At the DFT-LDA level, the (010) surface of CdZnO2 [Pmc21] (18.2 Å film) shows a computed minimum direct band gap of 0.378 eV.
At the GW (G0W0 from PBE) level, zinc-blende GaAs (at a pressure of 1.5 GPa) shows a computed minimum direct band gap of 1.167 eV. In the lab, GaAs (zincblende, F-43m) at ambient pressure shows a band gap of 1.43 eV.
According to LAK, rhombohedral Ca2NCl [R-3m, No. 166] has a computed minimum direct band gap of 2.846 eV.
According to DFT (PBEsol), rhombohedral ordered Sc0.25Ga0.25Al0.5N [R3m, No. 160] has a computed minimum direct band gap of 2.216 eV.
At the DFT (PBE) level, tetragonal ordered Mg0.5Zn0.5Te [P-4m2, No. 115] ((001) in-plane biaxial strain of -3%) shows a computed minimum direct band gap of 1.550 eV.
At the GW (G0W0 from LDA) level, ScInN2 [P4/mmm] shows a computed minimum direct band gap of 1.693 eV.
According to HSE06@PBE, CsSrCl3 [Pm-3m] (on the lattice of CsCdCl3) has a computed minimum direct band gap of 7.068 eV.
According to rev-vdW-DF2, a sheet of Bi2SeTe2 (two layers, turned 180°, Te over Se) has a computed minimum direct band gap of 0.734 eV.
At the TPSS level, magnesite (MgCO3) [R-3c] shows a computed minimum direct band gap of 5.840 eV.
At the HSE06@PBE level, tetragonal Na2HgSe2 [I4/mmm, No. 139] shows a computed minimum direct band gap of 2.257 eV.
According to DFT (PBEsol), rutile SnO2 [P42/mnm, No. 136] ((001) in-plane biaxial strain of +1.5%) has a computed minimum direct band gap of 0.753 eV. In the lab, unstrained SnO2 (P42/mnm) shows a band gap of 3.6 eV (300 K, optical).
According to HSE06@PBE, wurtzite GaP [P63mc, No. 186] ((10-10) in-plane biaxial strain of +1%) has a computed minimum direct band gap of 2.134 eV. In the lab, GaP (P63mc) shows a band gap of 2.19 eV (nanostructure, film, 10 K, photoluminescence excitation).
According to GW (G0W0 from PBE), rock-salt SrS [Fm-3m] has a computed minimum direct band gap of 4.506 eV. As measured, it has a smallest direct gap of 4.83 eV (NaCl type, single crystal, 2 K, direct gap at X point).
At the DFT (PBEsol) level, ZnSiO3 [Ibam] (-0.5% uniaxial strain along [010]) shows a computed minimum direct band gap of 3.558 eV.
According to HSE06@PBE, Li8SnO6 [R-3] has a computed minimum direct band gap of 5.822 eV.
At the HSE06@PBE level, 4H-ZnS [P63mc, No. 186] ((0001) in-plane biaxial strain of +1%) shows a computed minimum direct band gap of 3.523 eV. Measurements on unstrained ZnS (4H, P63mc) find a band gap of 3.85 eV.